Computed values

lithium trifluoroberyllate (LiBeF$_{3}$) (Pnma) was studied in r2SCAN0, where its calculated bandgap energy equals 13.55 eV.

rock-salt SrTe (Fm-3m) was studied in GW (G0W0 from PBE), where its calculated bandgap energy equals 2.79 eV. When it is measured, the smallest direct gap is 3.6 eV (optical spectroscopy).